[r²SCAN+rVV10] FeSn2C6N6 (space group P-3, No. 147): constant-volume heat capacity at 50 K = 60 J/(mol K), constant-volume heat capacity at 100 K = 125 J/(mol K), constant-volume heat capacity at 200 K = 212 J/(mol K), constant-volume heat capacity at 298 K = 258 J/(mol K), constant-volume heat capacity at 600 K = 312 J/(mol K), constant-volume heat capacity at 1000 K = 340 J/(mol K)
[PBEsol+DMFT] GePdNi2Si2 (space group P4mm, No. 99): Sommerfeld constant = 6.636 mJ/(mol K²)
[r²SCAN] Nb6MnIn (space group Pm-3): energy above the convex hull = 9 meV per atom, E_coh per atom = 5.57 eV atom⁻¹, density of states at the Fermi level = 0.62 per eV per atom, γ_bare = 11.60 mJ/(mol K²), calculated density = 8.40 g cm⁻³
[r²SCAN] Gd (space group Fm-3m): energy above the convex hull = 64 meV per atom, E_coh per atom = 3.96 eV atom⁻¹, density of states at the Fermi level = 0.96 per eV per atom, γ_bare = 2.26 mJ/(mol K²), calculated density = 7.50 g cm⁻³; vs expt.: Gd (P63/mmc): cohesive energy = 400 kJ/mol, or 4.15 eV per atom; Gd (phase not stated): density = 7.9 g/cm³ (one of several solid forms); Gd (α, P63/mmc): Sommerfeld coefficient = 4.48 mJ/(mol K²)
[r²SCAN] Y2Ni16Al (space group R3m): energy above the convex hull = 31 meV per atom, E_coh per atom = 4.78 eV atom⁻¹, density of states at the Fermi level = 1.00 per eV per atom, γ_bare = 44.6 mJ/(mol K²), calculated density = 8.10 g cm⁻³
[r²SCAN] ZnAlPSe (space group R3m): constant-volume heat capacity at 50 K = 21.6 J/(mol K), constant-volume heat capacity at 100 K = 48.8 J/(mol K), constant-volume heat capacity at 200 K = 77.6 J/(mol K), constant-volume heat capacity at 298 K = 88.4 J/(mol K), constant-volume heat capacity at 600 K = 96.8 J/(mol K), constant-volume heat capacity at 1000 K = 98.8 J/(mol K)
[r²SCAN] NiAs-type NiTe (space group P63/mmc): constant-volume heat capacity at 50 K = 20.6 J/(mol K), constant-volume heat capacity at 100 K = 38.4 J/(mol K), constant-volume heat capacity at 200 K = 46.6 J/(mol K), constant-volume heat capacity at 298 K = 48.4 J/(mol K), constant-volume heat capacity at 600 K = 49.4 J/(mol K), constant-volume heat capacity at 1000 K = 49.8 J/(mol K); vs expt.: heat capacity = 52.6 J/(mol K) (298 K)
[PBEsol+DMFT] Ni2CaAs2 (space group P4/nmm, No. 129), -3% (001) biaxial strain: Sommerfeld constant = 8.515 mJ/(mol K²); vs expt.: Ni2CaAs2 (I4/mmm): Sommerfeld coefficient = 9.3 mJ/(mol K²) (from 2 to 10 K, from the heat capacity, on a single crystal)
[r²SCAN+rVV10] CuAu-I ordered GaInAs2: vibrational entropy at 50 K = 19.2 J/(mol K), vibrational entropy at 100 K = 52.0 J/(mol K), vibrational entropy at 200 K = 105.2 J/(mol K), vibrational entropy at 298 K = 141.6 J/(mol K), vibrational entropy at 600 K = 209.2 J/(mol K), vibrational entropy at 1000 K = 259.6 J/(mol K)
[PBEsol+DMFT] MoZrSi (space group Pnma, No. 62): Sommerfeld constant = 3.951 mJ/(mol K²)
[PET-OMAD-S (machine-learned potential)] AlCu3 (space group P6_3/mmc, No. 194): entropy at 298.15 K = 123.80 J/(mol K)
[r²SCAN] Cu6YO8Cl (space group Fm-3m, No. 225): energy above the convex hull = 0.0 meV per atom, E_coh per atom = 4.50 eV atom⁻¹, density of states at the Fermi level = 0.11 per eV per atom, γ_bare = 4.2 mJ/(mol K²), calculated density = 5.45 g cm⁻³
[PBEsol+DMFT] Ga3CoSc3Ge2 (space group P-62m, No. 189): Sommerfeld constant = 6.480 mJ/(mol K²)
[r²SCAN] AlPd7P2Te2 (space group I4/mmm, No. 139): energy above the convex hull = 52 meV per atom, E_coh per atom = 4.14 eV atom⁻¹, density of states at the Fermi level = 0.27 per eV per atom, γ_bare = 7.7 mJ/(mol K²), calculated density = 8.38 g cm⁻³, formation energy with SOC = -0.507 eV atom⁻¹
[r²SCAN+rVV10] PdLa7Br12 (space group R-3, No. 148): energy above the convex hull = 60 meV per atom, E_coh per atom = 4.49 eV atom⁻¹, density of states at the Fermi level = 0.40 per eV per atom, γ_bare = 18.6 mJ/(mol K²), calculated density = 4.88 g cm⁻³
[PBEsol+DMFT] CaRh2GaSi (space group I4mm), at 15 GPa: Sommerfeld constant = 4.420 mJ/(mol K²)
[GGA-PBEsol] MgTaPt2 (space group P4/mmm): lowest q = 0 optical phonon frequency ν_opt (minus sign if imaginary) = 90.94 1/cm, αV/3 (300 K) = 9.567 10⁻⁶/K, Grüneisen parameter at 300 K = 2.053, isobaric heat capacity Cp at T = 300 K = 96.76 J/(mol K), entropy at 298.15 K = 138.64 J/(mol K)
[PBEsol+DMFT] AlCu2Co2 (space group I4/mmm, No. 139): Sommerfeld constant = 27.570 mJ/(mol K²)
[r²SCAN] Al3AuCo2Zr3 (space group P-62m, No. 189): energy above the convex hull = 25 meV per atom, E_coh per atom = 5.09 eV atom⁻¹, density of states at the Fermi level = 0.21 per eV per atom, γ_bare = 4.41 mJ/(mol K²), calculated density = 7.33 g cm⁻³, formation energy with SOC = -0.575 eV atom⁻¹
[r²SCAN] ZrCu2TeSeS (space group C2/m, No. 12): constant-volume heat capacity at 50 K = 50.4 J/(mol K), constant-volume heat capacity at 100 K = 99.0 J/(mol K), constant-volume heat capacity at 200 K = 132.0 J/(mol K), constant-volume heat capacity at 298 K = 141.0 J/(mol K), constant-volume heat capacity at 600 K = 147.6 J/(mol K), constant-volume heat capacity at 1000 K = 148.8 J/(mol K)
[r²SCAN] Sc5ZrSn3 (space group P63/mcm): energy above the convex hull = 48 meV per atom, E_coh per atom = 4.58 eV atom⁻¹, density of states at the Fermi level = 0.63 per eV per atom, γ_bare = 13.32 mJ/(mol K²), calculated density = 5.53 g cm⁻³, formation energy with SOC = -0.621 eV atom⁻¹
[r²SCAN] Y3Au2Zn4 (space group C2/m): energy above the convex hull = 16 meV per atom, E_coh per atom = 3.42 eV atom⁻¹, density of states at the Fermi level = 0.62 per eV per atom, γ_bare = 13.23 mJ/(mol K²), calculated density = 8.37 g cm⁻³, formation energy with SOC = -0.654 eV atom⁻¹
[PET-MAD, harmonic, on a structure that the potential relaxed and DFT didn't] ThNbC2 (space group R-3m): ω_upper/ω_lower of the lowest phonon gap (MLIP, 1 if none) = 1.5, EZP (ML potential) = 55.7 meV per atom, harmonic lattice entropy at 298 K from ML force field phonons = 94.8 J/(mol K)
[r²SCAN+rVV10] a-SiAlON (21.7 at.% Si, 17.7 at.% Al, 41.8 at.% O and 18.8 at.% N) (remark: a learned potential made the glass): vibrational contribution to the entropy at 300 K = 1.48 k_B per atom, ZPVE = 101 meV per atom
[r²SCAN] NiFeTi6 (space group I4/mmm, No. 139): energy above the convex hull = 53 meV per atom, E_coh per atom = 4.79 eV atom⁻¹, density of states at the Fermi level = 0.94 per eV per atom, γ_bare = 17.76 mJ/(mol K²), calculated density = 5.51 g cm⁻³
[r²SCAN] La5Ti5O17 (space group Pnnm): energy above the convex hull = 0.0 meV per atom, E_coh per atom = 7.00 eV atom⁻¹, density of states at the Fermi level = 0.12 per eV per atom, γ_bare = 7.6 mJ/(mol K²), calculated density = 5.87 g cm⁻³
[r²SCAN+rVV10] In4As3P (space group P-43m): constant-volume heat capacity at 50 K = 69.6 J/(mol K), constant-volume heat capacity at 100 K = 128.8 J/(mol K), constant-volume heat capacity at 200 K = 174.4 J/(mol K), constant-volume heat capacity at 298 K = 187.2 J/(mol K), constant-volume heat capacity at 600 K = 196.0 J/(mol K), constant-volume heat capacity at 1000 K = 198.4 J/(mol K)
[r²SCAN] W4V2Ta3 (space group P-3m1, No. 164): energy above the convex hull = 109 meV per atom, E_coh per atom = 7.26 eV atom⁻¹, density of states at the Fermi level = 0.88 per eV per atom, γ_bare = 18.63 mJ/(mol K²), calculated density = 15.97 g cm⁻³, formation energy with SOC = -0.024 eV atom⁻¹
[r²SCAN] NiMgP (space group P4/nmm, No. 129): lowest q = 0 optical phonon frequency ν_opt (minus sign if imaginary) = 125.9 1/cm, αV/3 (300 K) = 14.74 10⁻⁶/K, linear thermal expansion coefficient perpendicular to the c axis at 300 K = 16.29 10⁻⁶/K, CTE ∥ c at 300 K = 11.64 10⁻⁶/K, Grüneisen parameter at 300 K = 1.904, isobaric heat capacity Cp at T = 300 K = 70.14 J/(mol K)
[r²SCAN] double perovskite YBa2SbO6: constant-volume heat capacity at 50 K = 49 J/(mol K), constant-volume heat capacity at 100 K = 107 J/(mol K), constant-volume heat capacity at 200 K = 173 J/(mol K), constant-volume heat capacity at 298 K = 204 J/(mol K), constant-volume heat capacity at 600 K = 235 J/(mol K), constant-volume heat capacity at 1000 K = 244 J/(mol K)
[r²SCAN+U] bartelkeite (PbFeGe3O7(OH)2·H2O): constant-volume heat capacity at 50 K = 51 J/(mol K), constant-volume heat capacity at 100 K = 129 J/(mol K), constant-volume heat capacity at 200 K = 239 J/(mol K), constant-volume heat capacity at 298 K = 306 J/(mol K), constant-volume heat capacity at 600 K = 391 J/(mol K), constant-volume heat capacity at 1000 K = 426 J/(mol K)
[r²SCAN] Ag3PdTi8 (space group P4/mmm, No. 123): energy above the convex hull = 3 meV per atom, E_coh per atom = 4.32 eV atom⁻¹, density of states at the Fermi level = 0.54 per eV per atom, γ_bare = 15.4 mJ/(mol K²), calculated density = 6.69 g cm⁻³